SnB2TiO6 [R-3] / HSE06 / lattice constant a: 4.883 Å / lattice constant c: 16.24 Å / density: 4.220 g/cm³ / mean distance to the nearest neighbour: 1.546 Å
cobalt metagermanate (CoGeO3) [R32, No. 155], FM / r2SCAN / lattice constant a: 5.041 Å / lattice constant c: 13.27 Å / density: 6.124 g/cm³ / mean distance to the nearest neighbour: 1.925 Å
stannite-type CuMn2InSe4 / HSE06 / lattice constant a: 5.866 Å / lattice constant c: 11.78 Å / density: 4.950 g/cm³ / mean distance to the nearest neighbour: 2.504 Å; vs expt.: a = 5.811, c = 11.574 Å (powder X-ray diffraction)
In2GaAlO6 [P-6m2, No. 187], at a pressure of 20 GPa / r2SCAN / lattice constant a: 3.205 Å / lattice constant c: 11.64 Å / density: 6.773 g/cm³ / mean distance to the nearest neighbour: 1.907 Å / shortest distance from O to its first shell of neighbours: 1.813 Å / longest distance from O to its first shell of neighbours: 2.126 Å